Calculated properties

With r2SCAN+D3, we obtain for Be(NH2)2 (space group Ibam) an atomic volume of 7.2 Å^3/atom.
With WC, we obtain for half-Heusler TiNiSn (space group F-43m) an electron band mass of 0.76 m0. When it is measured, the electron mass is 1.9 m_e (half-Heusler, polycrystal, 1.3e+19 carriers per cm³, 298 K, density-of-states, derived from Seebeck coefficient and carrier density, minor Ti6Sn5 and Sn phases, Seebeck and Hall).
Calculations on LaAlSi (space group I-4m2) with r2SCAN yield a K0 of 81 GPa.
With PBE, we obtain for Pd2GaAl2 intermetallic (space group P-3m1) (wavelength: 633, thickness: 10) a smallest eigenvalue of the plasma frequency tensor of 4.66 eV, a reflectivity at 633 nm of 58 %, a quasi-static Q_LSPR (−ε1/ε2) at 633 nm of 0.21, a CIE L* of 78, a colour coordinate a* of 1 and a yellowness (b*) of 7.
Calculations on barium lead fluoride (BaPb2F6) (space group P-3m1) with r2SCAN yield a theoretical density of 6.78 g/cc, a formation energy ΔEcp relative to the most competing phases of 6 meV/atom and a cohesive energy per atom of 4.53 eV atom⁻¹.
Calculations on potassium chromium phosphide (K2CrP2) (space group Ibam) with r2SCAN+rVV10 yield a ΔHf of -0.49 eV atom⁻¹.
Calculations on cesium tantalum sulfide (Cs3TaS4) (space group I-43m) with r2SCAN yield a ΔHf of -1.48 eV atom⁻¹.
Calculations on MgNiIn2 intermetallic (space group Cmcm) with r2SCAN yield a theoretical density of 6.78 g/cc, a formation energy ΔEcp relative to the most competing phases of 11 meV/atom, a cohesive energy per atom of 2.97 eV atom⁻¹ and a DOS at EF of 0.34 per eV per atom.
Calculations on cerium nickel rhodium boride (CeNi3RhB) (space group P6/mmm) with r2SCAN yield a theoretical density of 9.15 g/cc, a formation energy ΔEcp relative to the most competing phases of 39 meV/atom, a cohesive energy per atom of 5.41 eV atom⁻¹ and a DOS at EF of 0.86 per eV per atom.
Calculations on barium palladium silicide (BaPdSi) (space group P213) with isotropic Eliashberg theory in PBEsol yield an isotropic Eliashberg Tc of 0.0 K.
Calculations on BaFe2OSe2 (space group Pmmn) with r2SCAN+rVV10 yield a theoretical density of 5.26 g/cc, a formation energy ΔEcp relative to the most competing phases of 35 meV/atom and a cohesive energy per atom of 4.78 eV atom⁻¹.
With GFN1-xTB (tight binding), we obtain for wurtzite boron monophosphide ([0001] axis strained uniaxially by +2%) a computed minimum direct band gap of 2.309 eV. Measurements on BP (F-43m) find a smallest direct gap of 4.25 eV (film, photo- and electroreflectance).
With r2SCAN, we obtain for LaAgOSe (space group P4/nmm) a ΔHf of -2.22 eV atom⁻¹.
With r2SCAN, we obtain for Ba3Pt2Bi3 (space group Cm) a theoretical density of 8.46 g/cc, a formation energy ΔEcp relative to the most competing phases of 38 meV/atom, a cohesive energy per atom of 3.94 eV atom⁻¹ and a DOS at EF of 0.63 per eV per atom.
With PET-MAD-S 1.6 (machine-learned potential), we obtain for the (010) surface of ZrSiC2 (space group Pmc21) (18.7 Å film) a specific surface energy of 2.00 J/m².
Calculations on spinel MnFe2O4 (space group Fd-3m) (transition: Curie) with r2SCAN yield an energy of the spin-disordered state relative to the magnetically ordered state of 105 meV per spin, a retention of local moment size upon spin disordering of 101 % and a pressure change ΔP induced by magnetic disorder of 1.1 GPa.
Calculations on titanium aluminum antimonide (Ti2AlSb3) (space group P-4m2) with r2SCAN yield a theoretical density of 6.64 g/cc, a formation energy ΔEcp relative to the most competing phases of 57 meV/atom, a cohesive energy per atom of 3.84 eV atom⁻¹ and a DOS at EF of 0.43 per eV per atom.
With r2SCAN+rVV10, we obtain for dipotassium tetratungstate (K2W4O13) (space group P-1) a ΔHf of -2.39 eV atom⁻¹.
Calculations on niobium iridium boride (Nb2Ir6B) (space group Fm-3m) with r2SCAN yield a ΔHf of -0.54 eV atom⁻¹.
With r2SCAN+U, we obtain for cesium iron ruthenium oxide (Cs3Fe3Ru2O12) (space group P1) a theoretical density of 4.86 g/cc and a formation energy ΔEcp relative to the most competing phases of 141 meV/atom.
Calculations on CuZn intermetallic (space group Fd-3m) with r2SCAN+rVV10 yield an atomic volume of 12.4 Å^3/atom. In experiments on CuZn (Pm-3m), the volume is 12.77 Å³/atom (diffraction).
With r2SCAN+rVV10, we obtain for CuNb4C2S4 (space group P3m1) a theoretical density of 5.81 g/cc, a cohesive energy per atom of 6.31 eV atom⁻¹ and a DOS at EF of 0.28 per eV per atom.
With PBEsol, we obtain for Zn3STe2 (space group I-4m2) (remark: doubtful) an orientationally averaged electronic relative permittivity εr,∞ of 8.366 and an orientationally averaged refractive index in the long-wavelength limit of 2.892.
Calculations on barium gallium germanide (BaGaGe) (space group P-6m2) with r2SCAN yield a magnetic moment of 0.00 μB per atom.